{"compound": "Ca9Bi3N2", "space_group": "P-3m1", "method": "r²SCAN+rVV10", "energy above hull (E_hull) [meV/atom]": 33, "atomisation energy per atom [eV per atom]": 3.72, "electronic density of states at the Fermi level N(EF) [per eV per atom]": 0.23, "bare electronic specific heat coefficient γ [mJ/(mol K²)]": 7.4, "theoretical density [g/cc]": 4.71, "heat of formation with spin-orbit effects included [eV per atom]": -1.044}
{"compound": "K3Na2AlF9", "space_group": "P-3m1, No. 164", "method": "r2SCAN", "energy above hull (E_hull) [meV/atom]": 44, "atomisation energy per atom [eV per atom]": 4.16, "electronic density of states at the Fermi level N(EF) [per eV per atom]": 0.24, "bare electronic specific heat coefficient γ [mJ/(mol K²)]": 8.5, "theoretical density [g/cc]": 2.87}
{"compound": "SrCa4Mg5", "space_group": "P4/mmm", "method": "r2SCAN", "energy above hull (E_hull) [meV/atom]": 28, "atomisation energy per atom [eV per atom]": 1.94, "electronic density of states at the Fermi level N(EF) [per eV per atom]": 0.79, "bare electronic specific heat coefficient γ [mJ/(mol K²)]": 18.7, "theoretical density [g/cc]": 1.89}
{"compound": "Zn3Cr4PaO12", "space_group": "Im-3", "method": "r²SCAN+U", "energy above hull (E_hull) [meV/atom]": 142, "electronic density of states at the Fermi level N(EF) [per eV per atom]": 0.35, "bare electronic specific heat coefficient γ [mJ/(mol K²)]": 16.6, "theoretical density [g/cc]": 6.86, "heat of formation with spin-orbit effects included [eV per atom]": -2.316}
{"compound": "La2Ru3IrGe4", "space_group": "P-4m2", "method": "r2SCAN", "energy above hull (E_hull) [meV/atom]": 0.0, "atomisation energy per atom [eV per atom]": 5.72, "electronic density of states at the Fermi level N(EF) [per eV per atom]": 0.40, "bare electronic specific heat coefficient γ [mJ/(mol K²)]": 9.5, "theoretical density [g/cc]": 9.40, "heat of formation with spin-orbit effects included [eV per atom]": -0.779}
{"compound": "V2NiPd6", "space_group": "Fmmm", "method": "r2SCAN", "energy above hull (E_hull) [meV/atom]": 9, "atomisation energy per atom [eV per atom]": 4.53, "electronic density of states at the Fermi level N(EF) [per eV per atom]": 0.70, "bare electronic specific heat coefficient γ [mJ/(mol K²)]": 14.76, "theoretical density [g/cc]": 10.46}
{"compound": "Nb14RuPd", "space_group": "Cmmm, No. 65", "method": "r2SCAN", "energy above hull (E_hull) [meV/atom]": 24, "atomisation energy per atom [eV per atom]": 6.38, "electronic density of states at the Fermi level N(EF) [per eV per atom]": 0.92, "bare electronic specific heat coefficient γ [mJ/(mol K²)]": 34.9, "theoretical density [g/cc]": 8.96}
{"compound": "Y5Ru2Pt", "space_group": "I4/mcm, No. 140", "method": "r2SCAN", "energy above hull (E_hull) [meV/atom]": 23, "atomisation energy per atom [eV per atom]": 5.42, "electronic density of states at the Fermi level N(EF) [per eV per atom]": 0.76, "bare electronic specific heat coefficient γ [mJ/(mol K²)]": 14.32, "theoretical density [g/cc]": 7.34, "heat of formation with spin-orbit effects included [eV per atom]": -0.557}
{"compound": "Cr2NiB2", "space_group": "P4/mbm", "method": "r2SCAN", "energy above hull (E_hull) [meV/atom]": 17, "atomisation energy per atom [eV per atom]": 5.14, "electronic density of states at the Fermi level N(EF) [per eV per atom]": 0.69, "bare electronic specific heat coefficient γ [mJ/(mol K²)]": 8.10, "theoretical density [g/cc]": 6.82}
{"compound": "CuRu2(P2O7)2", "space_group": "P-1, No. 2", "method": "r2SCAN", "energy above hull (E_hull) [meV/atom]": 18, "atomisation energy per atom [eV per atom]": 5.16, "electronic density of states at the Fermi level N(EF) [per eV per atom]": 0.18, "bare electronic specific heat coefficient γ [mJ/(mol K²)]": 8.8, "theoretical density [g/cc]": 4.02}
{"compound": "MgAgGa14", "space_group": "P4/mmm, No. 123", "method": "r2SCAN", "energy above hull (E_hull) [meV/atom]": 125, "atomisation energy per atom [eV per atom]": 2.68, "electronic density of states at the Fermi level N(EF) [per eV per atom]": 0.34, "bare electronic specific heat coefficient γ [mJ/(mol K²)]": 13.0, "theoretical density [g/cc]": 6.48}
{"compound": "CuSe", "space_group": "Cmcm, No. 63", "method": "r2SCAN", "energy above hull (E_hull) [meV/atom]": 19, "atomisation energy per atom [eV per atom]": 3.40, "electronic density of states at the Fermi level N(EF) [per eV per atom]": 0.30, "bare electronic specific heat coefficient γ [mJ/(mol K²)]": 1.44, "theoretical density [g/cc]": 6.02, "observed": "CuSe (P63/mmc): cohesive energy = 603 kJ/mol (heats of formation); CuSe (klockmannite, P63/mmc): density = 6.122 g/cm³ (298 K, X-ray density)"}
{"compound": "ZrCoIn", "space_group": "P-62m", "method": "r2SCAN", "energy above hull (E_hull) [meV/atom]": 60, "atomisation energy per atom [eV per atom]": 4.58, "electronic density of states at the Fermi level N(EF) [per eV per atom]": 0.67, "bare electronic specific heat coefficient γ [mJ/(mol K²)]": 4.74, "theoretical density [g/cc]": 8.27}
{"compound": "Ru2ZnSi", "space_group": "Fm-3m, No. 225", "method": "r2SCAN", "energy above hull (E_hull) [meV/atom]": 39, "atomisation energy per atom [eV per atom]": 5.05, "electronic density of states at the Fermi level N(EF) [per eV per atom]": 0.82, "bare electronic specific heat coefficient γ [mJ/(mol K²)]": 7.68, "theoretical density [g/cc]": 9.65}
{"compound": "TaPt", "space_group": "P4/mmm, No. 123", "method": "r2SCAN", "energy above hull (E_hull) [meV/atom]": 0.0, "atomisation energy per atom [eV per atom]": 7.51, "electronic density of states at the Fermi level N(EF) [per eV per atom]": 0.50, "bare electronic specific heat coefficient γ [mJ/(mol K²)]": 2.36, "theoretical density [g/cc]": 19.36, "heat of formation with spin-orbit effects included [eV per atom]": -0.688}
{"compound": "Cr2ZnN", "space_group": "R3m, No. 160", "method": "r2SCAN", "energy above hull (E_hull) [meV/atom]": 126, "atomisation energy per atom [eV per atom]": 3.66, "electronic density of states at the Fermi level N(EF) [per eV per atom]": 0.21, "bare electronic specific heat coefficient γ [mJ/(mol K²)]": 2.00, "theoretical density [g/cc]": 6.62}
{"compound": "Nb3Mo7", "space_group": "C2/m, No. 12", "method": "r2SCAN", "energy above hull (E_hull) [meV/atom]": 6, "atomisation energy per atom [eV per atom]": 5.97, "electronic density of states at the Fermi level N(EF) [per eV per atom]": 0.47, "bare electronic specific heat coefficient γ [mJ/(mol K²)]": 11.1, "theoretical density [g/cc]": 9.71, "observed": "Nb0.3Mo0.7 (alloy, bcc, Im-3m): Sommerfeld coefficient = 1.46 mJ/(mol K²)"}
{"compound": "Ba2Pd2Al", "space_group": "Fdd2", "method": "r2SCAN", "energy above hull (E_hull) [meV/atom]": 32, "atomisation energy per atom [eV per atom]": 3.78, "electronic density of states at the Fermi level N(EF) [per eV per atom]": 0.64, "bare electronic specific heat coefficient γ [mJ/(mol K²)]": 7.55, "theoretical density [g/cc]": 6.25}
{"compound": "Y2MgGa3", "space_group": "Fmmm, No. 69", "method": "r2SCAN", "energy above hull (E_hull) [meV/atom]": 83, "atomisation energy per atom [eV per atom]": 3.67, "electronic density of states at the Fermi level N(EF) [per eV per atom]": 0.43, "bare electronic specific heat coefficient γ [mJ/(mol K²)]": 6.06, "theoretical density [g/cc]": 5.37}
{"compound": "FePtSb4", "space_group": "P2/m", "method": "r2SCAN", "energy above hull (E_hull) [meV/atom]": 52, "atomisation energy per atom [eV per atom]": 3.64, "electronic density of states at the Fermi level N(EF) [per eV per atom]": 0.23, "bare electronic specific heat coefficient γ [mJ/(mol K²)]": 3.24, "theoretical density [g/cc]": 9.15, "heat of formation with spin-orbit effects included [eV per atom]": -0.210}
{"compound": "Pt5Cu2Ge", "space_group": "Pbam, No. 55", "method": "r2SCAN", "energy above hull (E_hull) [meV/atom]": 11, "atomisation energy per atom [eV per atom]": 5.26, "electronic density of states at the Fermi level N(EF) [per eV per atom]": 0.65, "bare electronic specific heat coefficient γ [mJ/(mol K²)]": 12.32, "theoretical density [g/cc]": 17.07, "heat of formation with spin-orbit effects included [eV per atom]": -0.228}
{"compound": "BaMo3Se3", "space_group": "P63/m", "method": "r2SCAN", "energy above hull (E_hull) [meV/atom]": 61, "atomisation energy per atom [eV per atom]": 4.77, "electronic density of states at the Fermi level N(EF) [per eV per atom]": 0.35, "bare electronic specific heat coefficient γ [mJ/(mol K²)]": 5.88, "theoretical density [g/cc]": 6.91}
{"compound": "LaMgPd4Al2", "space_group": "R-3m, No. 166", "method": "r2SCAN", "energy above hull (E_hull) [meV/atom]": 31, "atomisation energy per atom [eV per atom]": 4.49, "electronic density of states at the Fermi level N(EF) [per eV per atom]": 0.44, "bare electronic specific heat coefficient γ [mJ/(mol K²)]": 8.40, "theoretical density [g/cc]": 7.45}
{"compound": "CuRh5Se8", "space_group": "F-43m, No. 216", "method": "r2SCAN", "energy above hull (E_hull) [meV/atom]": 28, "atomisation energy per atom [eV per atom]": 4.13, "electronic density of states at the Fermi level N(EF) [per eV per atom]": 0.46, "bare electronic specific heat coefficient γ [mJ/(mol K²)]": 15.3, "theoretical density [g/cc]": 7.33}
{"compound": "C15 ScIr2", "space_group": "Fd-3m", "method": "r2SCAN", "energy above hull (E_hull) [meV/atom]": 37, "atomisation energy per atom [eV per atom]": 6.90, "electronic density of states at the Fermi level N(EF) [per eV per atom]": 0.61, "bare electronic specific heat coefficient γ [mJ/(mol K²)]": 4.29, "theoretical density [g/cc]": 14.32, "heat of formation with spin-orbit effects included [eV per atom]": -0.825, "observed": "formation enthalpy = -199 kJ/mol, or -0.687 eV per atom (by direct synthesis calorimetry)"}
{"compound": "TbNiSn", "space_group": "Pnma, No. 62", "method": "r2SCAN", "remark": "4f levels left out", "energy above hull (E_hull) [meV/atom]": 0.0, "electronic density of states at the Fermi level N(EF) [per eV per atom]": 0.56, "bare electronic specific heat coefficient γ [mJ/(mol K²)]": 3.96, "theoretical density [g/cc]": 9.17, "heat of formation with spin-orbit effects included [eV per atom]": -0.710}
{"compound": "CaMnIrSi2", "space_group": "I-4m2, No. 119", "method": "r2SCAN", "energy above hull (E_hull) [meV/atom]": 0.0, "atomisation energy per atom [eV per atom]": 5.12, "electronic density of states at the Fermi level N(EF) [per eV per atom]": 0.28, "bare electronic specific heat coefficient γ [mJ/(mol K²)]": 3.25, "theoretical density [g/cc]": 6.90, "heat of formation with spin-orbit effects included [eV per atom]": -0.759}
{"compound": "Ag4Zn7Al", "space_group": "Cm", "method": "r2SCAN", "energy above hull (E_hull) [meV/atom]": 51, "atomisation energy per atom [eV per atom]": 2.11, "electronic density of states at the Fermi level N(EF) [per eV per atom]": 0.23, "bare electronic specific heat coefficient γ [mJ/(mol K²)]": 6.6, "theoretical density [g/cc]": 8.13}
{"compound": "SrIrCu", "space_group": "Imma, No. 74", "method": "r2SCAN", "energy above hull (E_hull) [meV/atom]": 54, "atomisation energy per atom [eV per atom]": 4.46, "electronic density of states at the Fermi level N(EF) [per eV per atom]": 0.56, "bare electronic specific heat coefficient γ [mJ/(mol K²)]": 3.93, "theoretical density [g/cc]": 10.21, "heat of formation with spin-orbit effects included [eV per atom]": -0.187}
{"compound": "MnPd9Sb2", "space_group": "P4/mmm, No. 123", "method": "r2SCAN", "energy above hull (E_hull) [meV/atom]": 17, "atomisation energy per atom [eV per atom]": 4.16, "electronic density of states at the Fermi level N(EF) [per eV per atom]": 0.23, "bare electronic specific heat coefficient γ [mJ/(mol K²)]": 6.5, "theoretical density [g/cc]": 11.02, "heat of formation with spin-orbit effects included [eV per atom]": -0.383}
{"compound": "Ti2MnPdPt2Al2", "space_group": "P-4m2, No. 115", "method": "r2SCAN", "energy above hull (E_hull) [meV/atom]": 47, "atomisation energy per atom [eV per atom]": 5.24, "electronic density of states at the Fermi level N(EF) [per eV per atom]": 0.51, "bare electronic specific heat coefficient γ [mJ/(mol K²)]": 9.68, "theoretical density [g/cc]": 9.85, "heat of formation with spin-orbit effects included [eV per atom]": -0.829}
{"compound": "CuMn5S8", "space_group": "F-43m", "method": "r2SCAN", "energy above hull (E_hull) [meV/atom]": 19, "atomisation energy per atom [eV per atom]": 3.98, "electronic density of states at the Fermi level N(EF) [per eV per atom]": 0.42, "bare electronic specific heat coefficient γ [mJ/(mol K²)]": 13.9, "theoretical density [g/cc]": 3.92}